Simulation summary

At the DFT-r2SCAN level, Ga3Al2N3Sb2 (R3m) shows a V/N of 17.3 Å³ per atom. According to DFT-r2SCAN, hexagonal barium metagermanate (BaGeO₃) (P6₃cm, #185) has a V/N of 14.3 Å³ per atom. According to rVV10, triclinic C₄F₄S₃ (P1̄, #2) has a V/N of 15.6 Å³ per atom. At the DFT-HSE06 level, monoclinic aluminum orthoniobate (AlNbO₄) (C2/c, #15) shows a V/N of 9.4 Å³ per atom. According to MACE-MPA-0 (machine-learned potential), orthorhombic Co-In-Al compound Co₆In₅Al (Cmmm, #65) has a V/N of 14.7 Å³ per atom. At the DFT-PBEsol level, Ca3PBr3 (Pm-3m) shows a V/N of 27.9 Å³ per atom. At the r²SCAN+rVV10 level, rhombohedral barium sulfide Ba₃S₂ (R3̄m, #166) shows a V/N of 39.9 Å³ per atom. According to DFT-r2SCAN, hexagonal niobium aluminum carbide Nb₄AlC₂ (P6₃/mmc, #194) has a V/N of 14.4 Å³ per atom. According to DFT-r2SCAN, trigonal B₄NP₂As (P3m1, #156) (under 7.5 GPa) has a V/N of 10.4 Å³ per atom. According to SevenNet-l3i5 (machine-learned potential), cubic Ti-Co-Pt compound TiCo₄Pt (F4̄3m, #216) has a V/N of 12.4 Å³ per atom. At the DFT-PBEsol level, cubic Ag₂HfSeO₆ (Fm3̄m, #225) shows a V/N of 11.3 Å³ per atom. At the DFT-r2SCAN level, cubic tantalum iridium silicide TaIrSi (F4̄3m, #216) (under uniaxial strain of -4.5% in the [111] direction) shows a V/N of 17.0 Å³ per atom. As measured, unstrained TaIrSi (Pnma) has a volume of 14.64 Å³/atom (diffraction).